Calculated properties

## Fe [#191]
r²SCAN results
remark: doubtful: it relaxed to a cell whose proportions differ from the given one's by over 8%
net magnetic moment μ: 2.85 μB per atom
experiment: Fe (bcc, Im-3m): saturation moment per atom 2.2 μB

## β-Si3N4, (Si_N + O_i) complex
r²SCAN results
remark: Si_N–O_i(+3) can rearrange into a lower defect; the host may rearrange around Si_N–O_i(+3); Si_N–O_i(+1) can rearrange into a lower defect; the host may rearrange around Si_N–O_i(+1); Si_N–O_i can rearrange into a lower defect
(3+/+) defect level above the top of the valence band: 0.36 eV

## Ta2SiC [#44], lattice fixed to that of W2SiC
r²SCAN results
minimum optical phonon frequency ω_min at the Γ point (imaginary modes negative): 120.1 cm-1

## perovskite BaZrS3 [#62], hole-type charge carriers
r2SCAN with spin–orbit coupling results
remark: The undoped crystal's own electrons and holes change the coefficient by 10 μV/K or more up to 10¹⁸ per cm³ at 900 K, and the second set's often at heavier doping and lower temperature too. Those values hang on the gap, and on giving electrons and holes the same relaxation time. r2SCAN usually makes a gap too narrow. HSE06 gives these bands a gap of 1.75 eV
peak thermoelectric power factor per relaxation time at room temperature: 21 ×10¹⁰ W/(m K² s)
peak thermoelectric power factor per relaxation time at 600 K: 40 ×10¹⁰ W/(m K² s)
peak thermoelectric power factor per relaxation time at 900 K: 50 ×10¹⁰ W/(m K² s)

## MnRuSn [#129]
Meep, on r2SCAN results
photomask dense-line image contrast: 94.2 %
best focus (BF) difference between two pitches on the photomask: 9.2 nm

## F-43m BeTe(110) on I-42d CdSnP2(110)
HSE06 results
remark: not checked against measurements
valence band offset of the film with respect to the substrate: 0.11 eV
conduction band offset of the film with respect to the substrate: 1.29 eV

## α-TiPt
HSE06 results
E_f: -1.05 eV/atom

## Ta2Ni3 (100) surface [#129], 6.3-Å-thick slab
r²SCAN results
mean NN distance: 2.467 Å
slab thickness d between the centres of the outermost atoms: 4.579 Å
minimum atomic pair distance r_min: 2.441 Å